HoTl (Pm$\bar{3}$m, no. 221) was studied in DFT (r2SCAN), where its pressure coefficient dω/dp of the highest optical phonon equals 2.9 cm-1/GPa, its mode gamma of the highest-energy phonon equals 2.20, its lowest Grüneisen parameter among modes from 50 cm-1 upward equals 2.2 and its B equals 64 GPa.
Within DFT (r2SCAN), Hf2Co21B6 (Fm-3m) is found to have a nearest-neighbour Co–B distance of 2.08 Å, a closest Co–Co contact distance of 2.33 Å and a nearest-neighbour Hf–Co distance of 2.49 Å.
Y2CrSbO7 (Imma) (at 600 K) was studied in r2SCAN+U, where its median mean free path (MFP) of heat-conducting phonons equals 10 nm, its median group velocity v$_{g}$ of the heat carriers equals 3.8 km s⁻¹ and its median τ$_{ph}$ (heat carriers) equals 2.2 ps.
LaNi2Cu (R-3m) was studied in DFT (r2SCAN), where its intraband plasma frequency equals 4.72 eV, its Fermi velocity v$_{F}$ (rms) equals 4.93 ×10⁵ m/s, its product of electrical resistivity ρ and carrier mean free path λ equals 11.2 ×10⁻¹⁶ Ω m², its minimum plasma energy ħω_p equals 3.01 eV, its maximum plasma energy ħω_p equals 5.38 eV and its ρλ product along the best axis equals 8.77 ×10⁻¹⁶ Ω m².
Within r2SCAN+rVV10, amorphous Ge$_{23}$S$_{38}$Sb$_{20}$Te$_{19}$ (remark: a learned potential made the glass) is found to have a density of 4.42 g/cm3.
The Cd(3d) photoemission peak of Na$_{6}$LiCd (C2/m, no. 12) (reference: cadmium, in space group 194) was studied in DFT (r2SCAN), where its binding energy with respect to E$_{F}$ equals 404.72 eV, its core-electron binding energy shift (ΔCEBE) equals -0.48 eV, its ΔBE (initial-state contribution) equals -0.40 eV and its screening correction to the initial-state core-level shift equals -0.09 eV.
Within DFT (r2SCAN), La$_{3}$Ni$_{2}$Pd$_{2}$Si$_{4}$ (Immm, no. 71) is found to have a modulus of rigidity (G) of 44.6 GPa, a Young's modulus E of 118 GPa, a Poisson's ratio ν of 0.32, a density of 6.66 g/cm3, a B of 108 GPa and a universal anisotropy index A^U of 0.15.
Within DFT (r2SCAN), LiCaRhF$_{6}$ (P$\bar{3}$1c, no. 163) is found to have an energy above hull (E$_{hull}$) of 0.0 meV per atom, a cohesive energy per atom of 4.54 eV per atom and a density of 3.87 g/cm3.
La$_{2}$Co$_{2}$Rh$_{3}$B$_{4}$ (Fmmm, no. 69) was studied in r2SCAN+SOC, where its Co orbital moment for magnetization along the a axis equals 0.004 μB and its cobalt orbital moment m$_{orb}$ for S ∥ c equals 0.006 μB.
CuGeAsS (R3m, no. 160) was studied in DFT (LDA), where its calculated band gap equals 0.0 eV.
Within rMGGAC, CaMgAsN$_{3}$ (P2$_{1}$, no. 4) (remark: doubtful) is found to have a directional harmonic mean hole mass ⟨1/m$_{h}$*⟩⁻¹ of 2.094 m_0.
Within DFT (r2SCAN), Sc$_{2}$Ti$_{2}$O$_{7}$ (20$\bar{1}$) (C2/m, no. 12) is found to have a surface energy of 1.1 J/m².
LaMgAuGe2 (I-4m2) was studied in DFT (r2SCAN), where its magnitude of the Mg quadrupole coupling constant equals 3.94 MHz, its highest nuclear quadrupole resonance frequency of magnesium equals 1.18 MHz, its EFG V$_{zz}$ (Ge) equals -11.0 ×10²¹ V/m², its Ge quadrupolar asymmetry parameter η$_{Q}$ equals 0.80, its magnitude of the Ge quadrupole coupling constant equals 52.3 MHz and its highest nuclear quadrupole resonance frequency of germanium equals 8.24 MHz.
Within DFT (r2SCAN), Hf$_{5}$Zr$_{2}$N$_{2}$ (C2/m, no. 12) is found to have a stiffness matrix element C$_{44}$ of 90.6 GPa, a stiffness matrix element C$_{55}$ of 43.9 GPa, a stiffness matrix element C$_{66}$ of 79.8 GPa, a stiffness matrix element C$_{15}$ of -12.3 GPa, a stiffness matrix element C$_{25}$ of -7.6 GPa and a stiffness matrix element C$_{35}$ of 23.3 GPa.
Experimentally, LiNbO3 (R-3) has a volume of 11.26 Å³/atom (diffraction). Within MACE-MPA-0 (machine-learned potential), ilmenite-type LiNbO$_{3}$ is found to have an average volume per atom of 12 Å³ per atom.
ZnAl$_{2}$GeN$_{4}$ (I$\bar{4}$2m, no. 121) was studied in ensemble Monte Carlo (on r2SCAN's valleys corrected by HSE06), where its electron drift velocity under an applied field of 100 kV/cm equals 1.96 10⁷ cm/s.